First-principles data

compound  space group  case  expt.  theory  remark  result
orthorhombic Ti3Rh4Sn  Pmma  -  -  r2SCAN  -  volume per atom 15.2 Å3/atom
monoclinic Cu2GaSe3  Cc  -  -  r2SCAN  -  maximum ρλ over the transport axes 34.4 ×10⁻¹⁶ Ω m²
orthorhombic ScNiP(010) surface  Pnma  5.6 Å film  -  PBEsol  -  calculated energy gap 0.00 eV
monoclinic Ca4LaO(BO3)3 (lanthanum calcium oxoborate)  Cm  zirconium substituting for lanthanum  -  DD-RSH-CAM  -  (+1/0) level relative to the valence band maximum 6.79 eV; (+1/0) level's depth below the conduction band minimum 1.27 eV; (0/−1) level relative to the valence band maximum 7.38 eV; (0/−1) level's depth below the conduction band minimum 0.67 eV; (−1/−2) level relative to the valence band maximum 7.54 eV; (−1/−2) level's depth below the conduction band minimum 0.52 eV
cubic Li12BiSb3  Pm-3m  -  -  r2SCAN  -  calculated density 3.843 g/cm³; mean nearest-neighbour distance 2.834 Å; a-axis length 6.574 Å; mean Sb–neighbor distance (8 nearest neighbors) 2.838 Å; mean Bi–neighbor distance (8 nearest neighbors) 2.873 Å
FePTe  P21/c  -  -  r2SCAN  -  elastic tensor component C11 273 GPa; elastic tensor component C12 44.6 GPa; elastic tensor component C13 57.0 GPa; elastic tensor component C22 326 GPa; elastic tensor component C23 46.1 GPa; elastic tensor component C33 286 GPa
orthorhombic Ga4NPAs2  Amm2  -  -  PET-MAD-S 1.6 (machine-learned potential)  -  lowest optical phonon frequency at Γ (imaginary shown as negative) 68.63 cm⁻¹
hexagonal Ce3CuSnS7  P6_3  -  -  r2SCAN  -  principal EFG component Vzz at the Cu site 7.91 ×10²¹ V/m²; ηQ(Cu) 0.00; modulus of the copper nuclear quadrupole coupling e²Qq/h 42.1 MHz; position of the highest-frequency peak in the copper NQR spectrum 21.0 MHz; principal EFG component Vzz at the Sn site -2.74 ×10²¹ V/m²; ηQ(Sn) 0.00
trigonal VTi2Si3C6  P3m1  at 4 GPa  -  PBEsol  -  density of electronic states g(E) within roughly 0.4 eV on either side of the Fermi level 0.298 states/eV per atom
Ti3Se4  P63/m  -  Ti3Se4 (C2/m): band gap 0 eV (metallic, no gap)  HSE06  -  calculated energy gap 0.00 eV
stibnite Sb2S3  Pnma  O on S's site, site 4c at 0.2 0.25 0.31, in the growth that favours it most  -  r2SCAN+rVV10 with HSE06 band edges  -  formation energy at the VBM for charge state +2 0.68 eV; formation energy at the VBM for charge state -1 2.63 eV; formation energy at the VBM for charge state -2 3.80 eV
BiTa7O19  P-6c2  N on O's site, site 12l at 0.1 0.38 0.06  -  r2SCAN with HSE06 band edges  further charges may be stable  ZPL (e⁻ capture at q = 0) 2.98 eV; relaxation energy for electron capture in charge state 0 1.13 eV; mean energy of the phonons coupled to electron capture by a center of charge 0 55 meV; Huang–Rhys factor S (lower bound, electron capture, q = 0) 20.6; classical electron capture barrier for charge state 0 0.76 eV; luminescence band maximum for radiative capture of an electron by the defect with charge 0 1.85 eV
trigonal AgZnIrF6  P-31c  -  -  r2SCAN  -  rms displacement of F along c at 298 K 0.167 Å; rms vibrational amplitude of fluorine in a direction perpendicular to c at 298 K 0.136 Å
tetragonal Cd2TeS(110) surface  I-42d  -  -  r2SCAN+rVV10  -  surface ionization potential (IP) 5.87 eV
β-cadmium indium selenide  I-4  -  smallest direct gap 1.49 eV (β, absorption edge)  r2SCAN+rVV10  -  calculated smallest direct gap 1.40 eV
Ir3Ru on amorphous Al2O3  -  -  -  r2SCAN  a learned potential made the glass; this method failed a lab check: effective work function on HfO₂  EWF 4.995 eV
Sm(IO3)3  P21/c  Cl on O's site, site 4e at 0.36 0.66 0.05, in equilibrium with the phases into which the crystal would decompose  -  r2SCAN with HSE06 band edges  -  formation energy at the VBM for charge state +1 -0.03 eV; formation energy at the VBM for charge state -1 5.04 eV
cubic NiCuIn  F-43m  -  -  optB88-vdW  -  lowest optical phonon frequency at Γ (imaginary shown as negative) 155.2 cm⁻¹
monoclinic (S4)(S6)(As4O6)2(221) surface  Cm  -  -  r2SCAN+rVV10  -  surface formation energy 0.13 J/m2
orthorhombic Pt2In2B  Immm  -  -  HSE06  -  volume per atom 16.6 Å3/atom
monoclinic CsCdAsO4  P2_1/m  -  -  r2SCAN  -  Cs RMS displacement per axis at 298 K 0.150 Å; Cd RMS displacement per axis at 298 K 0.117 Å; As RMS displacement per axis at 298 K 0.109 Å; O RMS displacement per axis at 298 K 0.137 Å
Rb3Gd(BO3)2  P-3m1  -  -  r2SCAN  -  shear modulus 18.8 GPa; Young's modulus of elasticity 50.0 GPa; Poisson coefficient 0.33; calculated density 4.49 g/cm³; K 41.3 GPa; universal elastic anisotropy (AU) 22
AuGeP  R3m  -  -  PBEsol  -  volume per atom 17.9 Å3/atom
LiV2I6  C2  -  -  r2SCAN+U+rVV10  -  principal EFG component Vzz at the Li site 0.00 ×10²¹ V/m²